Computed values

Task: estimate the SevenNet-l3i5 (machine-learned potential) result for rhombohedral CdCSe3 (space group R-3c) (remark: doubtful: it relaxed to a cell whose proportions differ from the given one's by over 8%).
Answer: lowest zone-center optical phonon frequency (negative if imaginary) -31.62 1/cm

Task: estimate the DFT (PBEsol) result for trigonal Zr2As2S (space group P-3m1).
Answer: lowest zone-center optical phonon frequency (negative if imaginary) 54.35 1/cm

Task: estimate the PET-MAD-S 1.6 (machine-learned potential) result for tetragonal B2AsSb (space group P-4m2) (+1.2% biaxial strain in the (001) plane).
Answer: lowest zone-center optical phonon frequency (negative if imaginary) 158.7 1/cm

Task: estimate the DFT (PBEsol) result for wurtzite ZnTe (space group P63mc).
Answer: lowest zone-center optical phonon frequency (negative if imaginary) 44.23 1/cm, average lattice thermal conductivity at 300 K 17.01 W/m-K, κL (⊥ c, 300 K) 16.85 W/m-K, c-axis κ_lat at 300 K 17.31 W/m-K and direction-averaged lattice contribution to the thermal conductivity at 300 K with every element isotopically pure 17.64 W/m-K
When ZnTe (F-43m) is measured, the thermal conductivity is 18 W/(m K) (300 K) and the thermal conductivity is 13.21 W/(m K) (295 K, photopyroelectric diffusivity and effusivity). When ZnTe (cubic, F-43m) is measured, the thermal conductivity is 0.18 W/(cm K) (300 K).

Task: estimate the PET-OMat-S (machine-learned potential) result for PdS (space group P63/mmc) (on the lattice of NiS).
Answer: lowest zone-center optical phonon frequency (negative if imaginary) 131.1 1/cm

Task: estimate the PET-OMAD-S+D3(BJ) (machine-learned potential) result for a two-dimensional structure of BiSbTe3 (+3% biaxial strain in its plane).
Answer: lowest zone-center optical phonon frequency (negative if imaginary) 43.56 1/cm

Task: estimate the r2SCAN meta-GGA result for fluorite-type cobalt disilicide (space group Fm-3m).
Answer: lowest zone-center optical phonon frequency (negative if imaginary) 339.3 1/cm, electron-phonon coupling strength λ 0.386 and mean free path of electrons at 300 K 11.10 nm

Q: What does DFT (PBEsol) give for rhombohedral GaInN2 (space group R3m)?
A: The lowest zone-center optical phonon frequency (negative if imaginary) is 102.9 1/cm, the average lattice thermal conductivity at 300 K is 72.04 W/m-K, the κL (⊥ c, 300 K) is 77.90 W/m-K, the c-axis κ_lat at 300 K is 60.32 W/m-K and the direction-averaged lattice contribution to the thermal conductivity at 300 K with every element isotopically pure is 75.59 W/m-K.

Q: What does DFT (PBEsol) give for α-rhombohedral boron (-2% biaxial strain in the (0001) plane)?
A: The lowest zone-center optical phonon frequency (negative if imaginary) is 487.8 1/cm, the average lattice thermal conductivity at 300 K is 129.1 W/m-K, the κL (⊥ c, 300 K) is 104.2 W/m-K, the c-axis κ_lat at 300 K is 178.8 W/m-K and the direction-averaged lattice contribution to the thermal conductivity at 300 K with every element isotopically pure is 151.9 W/m-K.
In experiments on unstrained B (phase not stated), the thermal conductivity is 27 W/(m K) (near room temperature) and the thermal conductivity is 27 W/(m K) (300 K). In experiments on unstrained B (rhombohedral, R-3m), the thermal conductivity is 27 W/(m K) (298 K).

Q: What does PET-OMat-S (machine-learned potential) give for RhPtTi2 (space group P4/mmm)?
A: The lowest zone-center optical phonon frequency (negative if imaginary) is 97.92 1/cm.

Q: What does PET-OMat-S (machine-learned potential) give for fluorite cadmium(II) fluoride?
A: The lowest zone-center optical phonon frequency (negative if imaginary) is 197.2 1/cm.

Task: estimate the DFT (PBEsol) result for tetragonal InBN2 (space group P-4m2).
Answer: lowest zone-center optical phonon frequency (negative if imaginary) 243.8 1/cm